According to r2SCAN, γ-CuI in #216 has a static dielectric constant ε0 of 7. Experimentally, it has a static permittivity of 6.5 (experimental value quoted from Hanson et al.).

At the r2SCAN, for the best-conducting or the mean polarisation level, PdAs in #221 (remark: above a zero of ε1 at 2.45 eV that is too damped to count) shows a lowest plasmon excitation energy (polarization-averaged or polarized along the best-conducting direction) of 18.55 eV.